Calculated properties

PET-OMAD-S (machine-learned potential) predicts that Sc2IrGa in Fm-3m (remark: without LO-TO splitting) has a highest phonon wavenumber at q = 0 (without LO–TO splitting) of 246 cm⁻¹.
HSE06 hybrid DFT predicts that Ba4CaTe5 in I4/mmm (remark: without LO-TO splitting) has a highest phonon wavenumber at q = 0 (without LO–TO splitting) of 165 cm⁻¹.
r2SCAN meta-GGA predicts that MgSi2B12 in Pnma (remark: without LO-TO splitting) has a highest phonon wavenumber at q = 0 (without LO–TO splitting) of 1004 cm⁻¹.
DFT (PBEsol) gives Ag3Mn3VTe8 in R-3m (remark: without LO-TO splitting) a highest phonon wavenumber at q = 0 (without LO–TO splitting) of 212 cm⁻¹.
DFT (PBEsol) predicts that W5NbAl2 in P-4m2 (remark: without LO-TO splitting) has a highest phonon wavenumber at q = 0 (without LO–TO splitting) of 348 cm⁻¹.
DFT-LDA gives Co4Zn3Sn in I4/mmm (remark: without LO-TO splitting) a highest phonon wavenumber at q = 0 (without LO–TO splitting) of 274 cm⁻¹.
rVV10 gives N in C2/c (remark: without LO-TO splitting) a highest phonon wavenumber at q = 0 (without LO–TO splitting) of 2317 cm⁻¹. Experiment gives N2 (Pa-3) a highest zone-centre phonon of 2328 cm⁻¹ (Raman).
r2SCAN meta-GGA predicts that In4AsP3 in Pm-3m (+2% uniaxial strain along [110], other dimensions held) (remark: without LO-TO splitting) has a highest phonon wavenumber at q = 0 (without LO–TO splitting) of 244 cm⁻¹.
r2SCAN meta-GGA gives SrGeF in R-3m (remark: without LO-TO splitting) a highest phonon wavenumber at q = 0 (without LO–TO splitting) of 281 cm⁻¹.
r2SCAN+D3(BJ) gives LaFBr2 in P63/mmc (uniaxial ε_[11-20] = +1.5%, ε⊥ = 0) (remark: without LO-TO splitting) a highest phonon wavenumber at q = 0 (without LO–TO splitting) of 300 cm⁻¹.
r2SCAN+D3(BJ)-ATM gives RbAgTiF6 in P312 (at the lattice parameters of KAgTiF6) (remark: without LO-TO splitting) a highest phonon wavenumber at q = 0 (without LO–TO splitting) of 607 cm⁻¹.
MACE-MPA-0 (machine-learned potential) gives NiAg3 in Pm-3m (remark: without LO-TO splitting) a highest phonon wavenumber at q = 0 (without LO–TO splitting) of 171 cm⁻¹.
r2SCAN+rVV10 gives HgIn4Te3 in P2/c (remark: without LO-TO splitting) a highest phonon wavenumber at q = 0 (without LO–TO splitting) of 120 cm⁻¹.
r2SCAN+U predicts that Ba2Ni(OH)6 in P21/c (remark: without LO-TO splitting) has a highest phonon wavenumber at q = 0 (without LO–TO splitting) of 3732 cm⁻¹.
HSE06 hybrid DFT gives TiOs2Ge in Fm-3m (remark: without LO-TO splitting) a highest phonon wavenumber at q = 0 (without LO–TO splitting) of 276 cm⁻¹.
r2SCAN+rVV10 predicts that Sr2AgBiS4 in P2/m (remark: has imaginary modes; without LO-TO splitting) has a highest phonon wavenumber at q = 0 (without LO–TO splitting) of 276 cm⁻¹.
DFT (PBEsol) predicts that Cs2CuAuI6 in I4/mmm (remark: without LO-TO splitting) has a highest phonon wavenumber at q = 0 (without LO–TO splitting) of 256 cm⁻¹.
DFT (PBEsol) gives InGa2SbAs2 in Cm (remark: without LO-TO splitting) a highest phonon wavenumber at q = 0 (without LO–TO splitting) of 256 cm⁻¹.
PET-OMAD-S (machine-learned potential) gives SnGe4Pb in P3m1 (remark: without LO-TO splitting) a highest phonon wavenumber at q = 0 (without LO–TO splitting) of 247 cm⁻¹.
DFT (PBEsol) predicts that In2Si2O7 in C2/m (uniaxial ε_[001] = +2%, ε⊥ = 0) (remark: without LO-TO splitting) has a highest phonon wavenumber at q = 0 (without LO–TO splitting) of 1111 cm⁻¹. As measured, unstrained In2Si2O7 (C2/m) has a highest zone-centre phonon of 1175 cm⁻¹ (infrared spectroscopy).
PET-OMat-S (machine-learned potential) gives CoCu in Pm-3m (remark: without LO-TO splitting) a highest phonon wavenumber at q = 0 (without LO–TO splitting) of 266 cm⁻¹.
DFT (PBEsol) predicts that Mg4NiTl in I422 (remark: without LO-TO splitting) has a highest phonon wavenumber at q = 0 (without LO–TO splitting) of 269 cm⁻¹.
vdW-DF2 gives MgSnF6 in P312 (remark: without LO-TO splitting) a highest phonon wavenumber at q = 0 (without LO–TO splitting) of 553 cm⁻¹.
rVV10 gives HfPt4Se9Te in P3m1 (+1.6% equibiaxial strain in (0001)) (remark: without LO-TO splitting) a highest phonon wavenumber at q = 0 (without LO–TO splitting) of 209 cm⁻¹.